With derived from a Pourbaix diagram (r2SCAN, with tabulated energies of ions and oxides), we obtain for Ni3Bi2S2 (space group C2/m) a largest thermodynamic driving force for aqueous decomposition at pH 14 over the −0.2 to 0.2 V potential window, normalized per Ni atom of 0.24 eV.